Computed values

CrF2 in P21/c, monoclinic / r2SCAN+U+rVV10 / calculated direct band gap: 1.96 eV
orthorhombic LaGaO3 in Pnma / HSE06 / calculated direct band gap: 5.56 eV / crystallographic density Dx: 7.22 g cm⁻³ / energy above the convex hull of competing phases: 14 meV per atom; vs experimental value: band gap 4.4 eV, density 7.208 g/cm³ (perovskite, from unit-cell volume)
PmTaO4 in P2/c, monoclinic / HSE06 (remark: 4f levels left out) / calculated direct band gap: 6.00 eV
Cs2LiAgPo2 in Pmma, orthorhombic / HSE06 / calculated direct band gap: 1.44 eV / calculated energy gap including spin-orbit interaction: 0.79 eV